First-principles data

With r2SCAN+rVV10, we obtain for CoNiPt2 [P-6m2] a volume of 13.2 Å³/atom.

With r2SCAN+rVV10, we obtain for Hf2NbSe6 [No. 12] a volume of 24.7 Å³/atom.

With SevenNet-l3i5 (machine-learned potential), we obtain for HgCd4SeTe4 [R3m] (+0.75% biaxial strain in the (0001) plane) a volume of 35.5 Å³/atom.

Calculations on MgCd2HgTe4 [No. 156] with r2SCAN yield a volume of 35.0 Å³/atom.

With PET-OMat-S (machine-learned potential), we obtain for InAl4SbAs4 [No. 44] (ε_biax = +0.5% in the (001) plane) a volume of 26.1 Å³/atom.

Calculations on Y8Cu [No. 189] with r2SCAN yield a volume of 30.5 Å³/atom.

With PET-OMAD-S (machine-learned potential), we obtain for Ir2InSn [No. 123] a volume of 16.7 Å³/atom.

With vdW-DF-cx, we obtain for TiGaAl [No. 129] a volume of 15.9 Å³/atom.

Calculations on NaAgCdSeS [No. 156] (superlattice with 1/1 periodicity) with WC yield a volume of 22.3 Å³/atom.

Calculations on iodine pentafluoride [No. 36] (ε_biax = +3% in the (001) plane) with r2SCAN+D3(BJ) yield a volume of 16.3 Å³/atom. Experiment gives unstrained IF5 (C2/c) a volume of 15.91 Å³/atom (diffraction).

Calculations on ZrNbN [No. 129] with r2SCAN yield a volume of 14.5 Å³/atom.

With r2SCAN+rVV10, we obtain for Rb2CePd3S6 [No. 69] a volume of 24.7 Å³/atom.

With r2SCAN, we obtain for RbNb4O10 [No. 14] a volume of 17.0 Å³/atom.

Calculations on Pb5C4Ge [No. 119] with PET-MAD-S 1.6 (machine-learned potential) yield a volume of 21.3 Å³/atom.

With r2SCAN, we obtain for SrCuS2O6 [No. 4] a volume of 13.6 Å³/atom.

Calculations on SrMn3InAl7Te16 [No. 1] with HSE06 yield a volume of 33.6 Å³/atom.

With r2SCAN+U, we obtain for MgMn4O4F6 [P1] a volume of 11.5 Å³/atom.

Calculations on CsPbCrF6 [No. 74] with r2SCAN+U yield a volume of 17.9 Å³/atom.

Calculations on Mg2Au8Ga [Immm] with r2SCAN yield a volume of 17.7 Å³/atom.

Calculations on BeCd3SeTe3 [No. 156] with PET-OMAD-S+D3(BJ) (machine-learned potential) yield a volume of 28.5 Å³/atom.

With r2SCAN, we obtain for MgHg5S3Te3 [No. 156] a volume of 30.4 Å³/atom.

With r2SCAN+rVV10, we obtain for L21 Ru2MnGa (remark: not the ground state) a volume of 13.2 Å³/atom.

Calculations on LaPt4In [No. 216] with r2SCAN yield a volume of 19.0 Å³/atom.

With HSE06+D3, we obtain for CdZnTeSe [R3m] a volume of 27.6 Å³/atom.

Calculations on La3Co2O9 [No. 9] with r2SCAN+U yield a volume of 11.6 Å³/atom.

Calculations on GdNi4B [No. 191] with r2SCAN yield a volume of 12.3 Å³/atom.

With PET-MAD-S 1.6+D3(BJ) (machine-learned potential), we obtain for C16H10O4S10 [No. 2] (P = 1 GPa) a volume of 12.2 Å³/atom. In experiments on C16H10O4S10 (P-1) at ambient pressure, the volume is 13.41 Å³/atom (110 K, diffraction).

Calculations on Mg3Mn3Se4Te2 [No. 156] (ε_biax = +3% in the (0001) plane) with r2SCAN (remark: not the ground state) yield a volume of 29.1 Å³/atom.

With r2SCAN, we obtain for Ba4CaZr5O15 [No. 121] a volume of 14.5 Å³/atom.

With HSE06, we obtain for Pb2CdSnTe4 [No. 99] (ε_biax = -2.4% in the (110) plane) a volume of 31.1 Å³/atom.

Calculations on In2Ge3Sb2 [No. 6] with r2SCAN+rVV10 yield a volume of 29.5 Å³/atom.

Calculations on Mg4YSc3Ir2 [No. 38] (ε_biax = -1.5% in the (010) plane) with PBEsol yield a volume of 20.8 Å³/atom.